Simulation summary

Calculations on As4Se2S3 (P21/m) with r²SCAN+rVV10 yield a density of 3.88 g/cm^3, an energy above the convex hull of competing phases of 22 meV/atom and a cohesion energy of 3.12 eV/atom.

With DFT-PBE, we obtain for ScNiZn (Pnma) a density of 5.96 g/cm^3, a cohesion energy of 3.80 eV/atom and a Fermi-level density of states of 0.56 per eV per atom.

Calculations on SiNF (P3m1) with r²SCAN+rVV10 yield a mean atomic volume of 11.3 Å^3/atom.

Calculations on rutile zinc fluoride (at 9 GPa) with DFT-PBEsol (remark: without LO-TO splitting) yield a highest-frequency Γ mode without LO–TO splitting of 570 1/cm. In experiments on ZnF2 (rutile, P42/mnm) at ambient pressure, the highest zone-centre phonon is 522 cm⁻¹ (B2g Raman).

Calculations on L12 scandium trialuminide with DFT-PBE yield a calculated band gap of 0.00 eV.

Calculations on Sr2ZnTeO6 (C2/m) with a calculation of effective masses (r²SCAN on HSE06's structure, without spin-orbit coupling) yield an average hole effective mass of 1.95 mₑ, a m*_DOS,e of 0.37 mₑ, a m*_e along the lightest axis of 0.34 mₑ, a largest principal value of the conduction-band effective mass tensor of 0.40 mₑ, an interband spacing to the next-higher band at the electron band edge of 3.94 eV and a DOS effective mass m_d* for holes of 5.59 mₑ.

Calculations on CaAl2Si2-type BaCd2As2 (P-3m1) with PET-OMAD-S (machine-learned potential) yield an elastic stiffness c44 of 23.51 GPa, a Poisson's ratio (Voigt–Reuss–Hill average) of 0.267, a longitudinal sound speed in the polycrystalline material of 3.585 km/s, a shear sound speed (polycrystalline) of 2.023 km/s and an elastic-constant Debye temperature T_D of 224.0 K.

With DFT-PBE, we obtain for Cd substituting for Cu (site 2 of 2) in Cu2ZnSnS4 (I-4) (1 in 8) an energy of substitution of 0.17 eV.

With WC, we obtain for a sheet of FeBi2Se4 (+1.5% biaxial strain in its plane) a calculated band gap of 0.00 eV.

Calculations on a (100) slab of strontium iodide (Pnma) (18.9 Å film) with DFT-PBE yield a surface EA of 2.42 eV.

Calculations on magnesium aluminate spinel with DFT-PBEsol yield a lattice constant a of 8.105 angstrom, a density of 3.549 g/cm^3, a mean nearest-neighbor separation of 1.926 angstrom, a minimum first-shell distance around O of 1.923 angstrom and a longest O bond length in the first coordination shell of 1.944 angstrom. As measured, MgAl2O4 (Fd-3m) has a = 8.084 Å (spinel, powder) and a density of 3.6 g/cm³ (spinel, 298 K).

Calculations on MgZnTi2O6 (R3) (compare: mixture) with DFT-PBEsol yield a GGA-PBEsol atomic volume of 10.21 Å^3/atom and an E_f (PBEsol) of -2.750 eV/atom.

With an optimally tuned hybrid (PBE-based, with a spin-orbit correction), we obtain for TlPbCl3 (Cmcm) a calculated E_g,dir − E_g,fund (OT hybrid functional) of 0.20 eV.

With PET-MAD-S 1.6 (machine-learned potential), we obtain for LiGa2 (Fm-3m) (on the lattice of AuGa2) an elastic stiffness c11 of 22.23 GPa, an elastic stiffness c12 of 23.99 GPa and an elastic stiffness c44 of -5.66 GPa.

With r²SCAN+U+rVV10, we obtain for Mn7Cl12 (R-3m) a calculated direct band gap of 2.42 eV.

Calculations on CoTeO4 (I41md) with r²SCAN+rVV10 yield a formation enthalpy of -1.18 eV/atom.

With r²SCAN+rVV10, we obtain for ZnBe2CrN4 (I-4) a magnetic moment of 0.00 μ_B/atom.

With PBE+U, we obtain for NaV4Mn3O12 (P-1) a formation enthalpy of -2.31 eV/atom.

Calculations on MgHg2Te3 (I-4m2) with DFT-PBEsol yield a bulk modulus B_0 of 40 GPa.

With DFT (r2SCAN), we obtain for Li2Lu5H2Te6 (P-3m1) a mean atomic volume of 22.8 Å^3/atom.

With the RPA on formation and cohesion (on PBEsol's orbitals), we obtain for LaPtIn4 (Cmcm) (remark: from fcc In) a formation energy E_f at the RPA level of -0.63 eV/atom.

With hybrid DFT (HSE06), we obtain for yttrium chloride (C2/m) a calculated band gap of 6.02 eV.

Calculations on ScPd (Pm-3m) with linear response in PBEsol yield an electron-phonon coupling parameter λ_el-ph of 0.38.

Calculations on GeSi2O6 (C222) (+1.6% biaxial strain in the (010) plane) with PET-OMAD-S (machine-learned potential) yield an E_strain of 3.849 meV/atom and a mean in-plane stress (negative in compression) of 2.656 GPa.